DFT results

Experimentally, AuK5O2I2 (Pbam) has a volume of 27.84 Å³/atom (diffraction). With r²SCAN+rVV10, we obtain for AuK5O2I2 (space group Pbam, #55) a volume per atom of 27 Å³ per atom.

When V2O5 (orthorhombic, Pmmn) is measured, the formation enthalpy is -1551 kJ/mol (298 K). Calculations on high-pressure delta-divanadium pentoxide with r²SCAN yield an E_form of -2.4 eV per atom.